1. gamma-AgMgSb: DFT (PBEsol) (remark: doubtful: differences from other cells or methods may come from unequal k-meshes, smearings or other settings) average linear thermal expansion coefficient at 300 K 16.16 ×10⁻⁶ K⁻¹, average Grüneisen parameter at 300 K 1.843; vs lab value: linear thermal expansion coefficient = 21 10⁻⁶/K (300 to 693 K, high-temperature powder X-ray diffraction)